Crystal; Space group; System; Method; γel [mJ/(mol K²)]; experimental value
orthorhombic V3CP; Cmcm, orthorhombic; biaxially strained by +1% in the (001) plane; PBEsol+DMFT; 11.385; -
trigonal Rh2In3; P-3m1, trigonal; -; PBEsol+DMFT; 8.255; -
tetragonal Co2Ni9As; P4/mmm, tetragonal; -; PBEsol+DMFT; 247.9; -
orthorhombic HfMoWN3; Imm2, orthorhombic; pressurized to 2.5 GPa; PBEsol+DMFT; 8.214; -
Ni2SnTe2; P63/mmc; -; PBEsol+DMFT; 8.615; -
CoAlGe; P42/mmc; -; PBEsol+DMFT; 5.631; -
Cr3Si-type Ti3Pt; -; -; PBEsol+DMFT; 15.672; -
trigonal NbTa3CN3; P3m1, trigonal; -; PBEsol+DMFT; 6.136; -
PtNiTe4; C2/m; -; PBEsol+DMFT; 7.182; -
trigonal ordered Hf0.75Ti0.25P; P3m1, trigonal; pressurized to 7.5 GPa; PBEsol+DMFT; 1.246; -
Pd2AgAu; P2/m; -; PBEsol+DMFT; 3.336; -
CoO2; R-3m; sheet, 2 layers; PBEsol+DMFT; 23.748; -
tetragonal TaMn2P2; I4/mmm, tetragonal; keeping the ZrMn2P2 lattice; PBEsol+DMFT; 15.460; -
cubic CoIrAl; F-43m, cubic; -; PBEsol+DMFT; 60.96; -
cubic La3CoSn; Pm-3m, cubic; -; PBEsol+DMFT; 9.320; -
tetragonal SRO327 (Sr3Ru2O7); I4/mmm, tetragonal; biaxially strained by +1% in the (110) plane; PBEsol+DMFT; 56.24; unstrained Sr3Ru2O7 (Ccce): Sommerfeld coefficient 220 mJ/(mol K²) (zero field, specific heat)
La2PdCuO6; -; (11-20) slab, thickness ≈ 8 Å, S substituted for the outermost O; PBEsol+DMFT; 7.06; -
tetragonal BaNiPF; P4/nmm, tetragonal; -; PBEsol+DMFT; 3.488; -
tetragonal NbIrGa5; P4/mmm, tetragonal; -; PBEsol+DMFT; 8.155; -
hexagonal Mn3Ge; P6_3/mmc, hexagonal; -; PBEsol+DMFT; 77.68; Mn3Ge (phase not stated): Sommerfeld coefficient 22.48 mJ/(mol K²) (single crystal, fit over 2-15 K, low-temperature specific heat)
HfZrMoAu; F-43m; -; PBEsol+DMFT; 7.892; -
tetragonal ZrNi4S4; I-42m, tetragonal; -; PBEsol+DMFT; 61.173; -
tetragonal Rh3PtAl4; P4/mmm, tetragonal; -; PBEsol+DMFT; 9.096; -
hexagonal molybdenum monophosphide (MoP); -; -; PBEsol+DMFT; 1.992; Sommerfeld coefficient 2.38 mJ/(mol K²) (from the heat capacity, on a single crystal)